Calculated properties

crystal & space group & experiment & theory & computed band gap [eV] \\
\hline
Na$_{3}$Y$_{2}$MnSe$_{6}$ & C2/m & - & HSE06 & 0.19 \\
Ca$_{2}$MgPd$_{3}$As$_{4}$ & P$\bar{4}$m2 & - & HSE06 & 0.00 \\
Ta$_{3}$Si & Pm$\bar{3}$m & Ta3Si (A15, Pm-3n): band gap = 0 eV (a metal, no gap) & HSEsol & 0.00 \\
barium metaniobate & Pbam & BaNb2O6 (C2221): band gap = 3.84 eV (powder, diffuse reflectance) & DD-r2SCANH with spin-orbit coupling & 4.78 \\